{"compound": "orthorhombic LuZn3", "space_group": "Cmcm", "method": "r²SCAN", "mean atomic volume [Å^3/atom]": 17}
{"compound": "trigonal GaInBP3", "space_group": "P3m1", "method": "LAK", "computed lowest direct band-gap energy E_dir [eV]": 0.690}
{"compound": "rhombohedral ZrSiC2", "space_group": "R3m", "method": "r²SCAN", "crystallographic density Dx [g/cm³]": 4.456, "average distance from each atom to its closest neighbor [Å]": 1.973, "a [Å]": 3.309, "lattice constant c [Å]": 16.90, "average distance from the Zr site to its 4 nearest neighbors [Å]": 2.153}
{"compound": "HgGa2SeS3", "space_group": "P2", "system": "(001) surface", "method": "band alignment in G0W0 (on r2SCAN's bands)", "surface G0W0 ionization potential [eV]": 7.72, "G0W0 electron affinity of the most stable surface [eV]": 5.14}
{"compound": "hexagonal BaMgF4", "space_group": "P-62m", "method": "r²SCAN", "E_form [eV/atom]": -3.9}
{"compound": "AlB2-type MoB2", "method": "DFT-LDA", "lowest zone-center optical phonon frequency (negative if imaginary) [cm-1]": 295.4}
{"compound": "B2 CoAl", "space_group": "Pm-3m", "system": "+1.6% biaxial strain in the (001) plane", "method": "DFT-LDA", "computed band gap [eV]": 0.0, "measured": "unstrained CoAl (Pm-3m): band gap = 0 eV (metallic, no gap)"}
{"compound": "cubic Y4Fe3C3", "space_group": "P-43n", "method": "r²SCAN", "crystallographic density Dx [g/cm³]": 4.94, "energy relative to the most stable decomposition products [meV/atom]": 79, "cohesive energy Ec [eV/atom]": 5.56, "total DOS at the Fermi energy [per eV per atom]": 0.48}
{"compound": "HT-LiCoO2", "system": "+3% biaxial strain in (0001), no Poisson relaxation", "method": "GGA-PBE", "remark": "doubtful", "static dielectric constant ε0": 22}
{"compound": "orthorhombic SnNCl", "space_group": "Pmmn", "method": "rev-vdW-DF2", "E_form [eV/atom]": -0.3}
{"compound": "cubic Cs3Bi", "space_group": "Fm-3m", "method": "GGA-PBEsol", "Poisson's ratio (Hill)": 0.292}
{"compound": "monoclinic Na5Mn6Sb4As2", "space_group": "Cm", "method": "r²SCAN", "net magnetic moment μ [Bohr magnetons per atom]": 0.0}
{"compound": "hexagonal CsAlF4", "system": "temperature: 300", "method": "PET-MAD, anharmonic (SCPH), static frequency at 300 K, on a structure that the potential relaxed and DFT didn't", "static frequency of the lowest Γ-point optical phonon at 300 K from SCPH with a machine-learned potential [cm-1]": 51}
{"compound": "hexagonal NiAl", "space_group": "P6/mmm", "method": "GGA-PBE", "electronic density of states near the Fermi level (within about 0.2 eV) [states/eV per atom]": 0.371}
{"compound": "Cs2AgBiCl6 double perovskite", "space_group": "Fm-3m", "method": "PET-OMat-S+D3(BJ) (machine-learned potential)", "mean atomic volume [Å^3/atom]": 31, "measured": "volume = 31.43 Å³/atom (293 K, diffraction)"}
{"compound": "orthorhombic Al4P2AsSb", "space_group": "Pmm2", "method": "GGA-PBE", "mean atomic volume [Å^3/atom]": 24}
{"compound": "KBH4", "space_group": "P63mc", "method": "r²SCAN", "E_form [eV/atom]": -0.4, "measured": "KBH4 (Fm-3m): formation enthalpy = -227.4 kJ/mol (298 K)"}
{"compound": "Cs2CaGeCl6", "space_group": "Fm-3m", "method": "DD-RSH-CAM with spin-orbit coupling", "computed band gap [eV]": 6.1}
{"compound": "orthorhombic KNiSe", "space_group": "Pnma", "method": "r²SCAN", "mean atomic volume [Å^3/atom]": 25}
{"compound": "FePd2", "space_group": "P-3m1", "method": "r²SCAN", "largest atomic magnetic moment [Bohr magnetons]": 3.31, "μ0M [T]": 1.04, "absolute DOS spin polarization at EF [%]": 62, "lowest energy among non-FM spin configurations, referenced to FM [meV per magnetic atom]": 6}
{"compound": "L21 Co2ZrSn", "method": "r²SCAN", "crystallographic density Dx [g/cm³]": 8.87, "energy relative to the most stable decomposition products [meV/atom]": -40, "cohesive energy Ec [eV/atom]": 5.00, "total DOS at the Fermi energy [per eV per atom]": 0.19, "measured": "density = 8.99 g/cm³ (AlCu2Mn type, X-ray density)"}
{"compound": "orthorhombic PtSi", "space_group": "Pnma", "method": "r²SCAN", "electronic density of states near the Fermi level (within about 0.2 eV) [states/eV per atom]": 0.226}
{"compound": "rhombohedral Lu2HgTiO6", "space_group": "R3", "method": "r²SCAN", "net magnetic moment μ [Bohr magnetons per atom]": 0.0}
{"compound": "PbTm2S4", "space_group": "Pnma", "method": "r²SCAN", "remark": "4f moments left out", "net magnetic moment μ [Bohr magnetons per atom]": 0.0}